Simulation summary

compound  symmetry  case  theory  remark  result  observed
TaRu3Ca2Ba6O18  Cm, No. 8  -  r2SCAN  -  formation energy -2.6 eV per atom  -
Sc2CuAgO4  P-6m2, No. 187  -  r2SCAN  -  powder d 0.51 pm/V; largest d with pump and harmonic polarised alike 0.73 pm/V; Miller ratio 0.006 pm/V  -
Au2Ag2Al  I4/mmm  -  r2SCAN  -  formation energy -0.2 eV per atom  -
SrNi2Ga2  Fddd  -  PBEsol  -  calculated band gap 0.0 eV  -
y-Y2Si2O7  -  -  PBEsol  -  mean electron effective mass 0.47 electron masses  -
alpha-Al2O3  R-3c, No. 167  complex of a N substitutional on O and a Zr substitutional on Al  HSE06  N_O–Zr_Al(+4) may not be converged; the host may rearrange around N_O–Zr_Al(+4); shallow levels aren't counted  highest stable charge 4 e  -
WVAgO6  P-31c, No. 163  -  r2SCAN  -  nearest neighbours (V–O) 1.88 Å; nearest neighbours (W–O) 1.92 Å; nearest neighbours (Ag–O) 2.38 Å  -
MoZn3O5  P3, No. 143  -  r2SCAN  -  formation energy -1.7 eV per atom  -
PtRhMo2  Pmmm, No. 47  -  r2SCAN  -  lowest optical phonon at the zone centre (negative if imaginary) 113.0 cm⁻¹  -
InAl5P6  C222  -2.25% biaxial strain in the (001) plane  r2SCAN+D3(BJ)  -  volume 20 Å³ per atom  -
MoNaRb2F6  Fm-3m, No. 225  -  HSE06  -  sizes of the largest moments within atomic spheres (Mo) 1.73 μB  -
2H-WSe2  -  -  r2SCAN+rVV10  -  formation energy -0.6 eV per atom  formation enthalpy = -185.3 kJ/mol, or -0.6402 eV/atom (298 K)
Co10VB3  Fm-3m, No. 225  -  r2SCAN  -  formation energy -0.1 eV per atom  -
TiSi2-type TiGe2  -  (010) in-plane biaxial strain of +0.5%  HSE06  -  volume 16 Å³ per atom  unstrained TiGe2 (Fddd): volume = 15.97 Å³/atom (diffraction)
SnHgAg2Te2S2  C2, No. 5  self-trapped hole  r2SCAN+rVV10  no self-trapped carrier was found  trapping energy 0.00 eV  -
Li3PaSe4  P2/c  -  r2SCAN  -  elastic constant (C11) 56.7 GPa; elastic constant (C12) 21.4 GPa; elastic constant (C13) 22.1 GPa; elastic constant (C22) 57.7 GPa; elastic constant (C23) 20.6 GPa; elastic constant (C33) 70.8 GPa  -